Simulation summary

At the r2SCAN meta-GGA level, half-Heusler YNiBi (space group #216) shows a ρ of 8.83 g/cm3, an energy above the convex hull of competing phases of -3 meV atom⁻¹ and a crystal binding energy relative to isolated atoms of 4.44 eV atom⁻¹.

At the DFT (PBEsol) level, B2 TiRu (space group Pm-3m) (at 9 GPa) shows a unit cell dimension a of 3.008 Å, a ρ of 9.083 g/cm3, a ⟨d<sub>NN</sub>⟩ of 2.605 Å, a minimum first-shell distance around Ti of 2.605 Å, a first-shell Ti bond distance (max.) of 2.605 Å and a ΔV/V of -3.490 %. As measured, TiRu (CsCl type, Pm-3m) at ambient pressure has a = 3.06 Å.

According to r2SCAN+D4, AlICl6 (space group C2/m) has a ρ of 2.45 g/cm3 and an energy above the convex hull of competing phases of 25 meV atom⁻¹. In experiments on AlICl6 (monoclinic), the density is 2.64 g/cm³ (single crystal, X-ray density, single-crystal X-ray diffraction).

According to r2SCAN meta-GGA, ThP (space group Fm-3m) has a ρ<sub>ph</sub>(300 K) along the best-conducting direction (r2SCAN) of 14.00 uOhm cm.

According to DFT (PBEsol), fcc Cu (311) (10.7 Å film) has a vacuum work function of 4.57 eV. When the (311) surface of Cu (Fm-3m) is measured, the work function is 4.42 eV ((311) face).

According to DFT-LDA, zinc-blende InP (space group F-43m) (at 2 GPa) has a V/N of 24.2 Å³ per atom. Experiment gives InP (F-43m) at ambient pressure a volume of 25.03 Å³/atom (diffraction).

At the HSE06 hybrid DFT level, monoclinic La<sub>2</sub>MnCrO<sub>6</sub> (space group #12) shows a computed VBM–CBM gap of 2.70 eV.

At the r2SCAN meta-GGA level, trigonal ZrAl<sub>4</sub>C<sub>4</sub> (space group #164) shows a ρ of 3.87 g/cm3, an energy above the convex hull of competing phases of 19 meV atom⁻¹, a crystal binding energy relative to isolated atoms of 6.01 eV atom⁻¹ and an electronic DOS g(E<sub>F</sub>) of 0.08 per eV per atom.